Formula, Symmetry, Case, Functional, Computed band gap [eV], experiment
wurtzite AlN, P63mc, -, hybrid DFT (HSE06), 5.61, "band gap = 6.2 eV (adamantine, 300 K)"
defect chalcopyrite zinc indium telluride, -, on the r2SCAN+rVV10 structure, DD-r²SCANH with spin-orbit coupling, 1.64, "band gap = 1.4 eV (roughly, a direct gap, at an unstated temperature, by optical absorption)"
monoclinic KCdGeBr5, "C2/c, No. 15", -, hybrid DFT (HSE06), 2.97, -
tetragonal FeRhPt6, "P4/mmm, No. 123", -, DFT (r2SCAN), 0.00, -
monoclinic LiPaI4, "C2/m, No. 12", -, hybrid DFT (HSE06), 0.82, -
tetragonal Ti3Ir2Pd, "P4/mmm, No. 123", -, DFT (r2SCAN), 0.00, -
RbNaTiGeO5, Aem2, -, hybrid DFT (HSE06), 4.82, -
monoclinic SrZnGe2O6, "C2/c, No. 15", -, hybrid DFT (HSE06), 4.72, -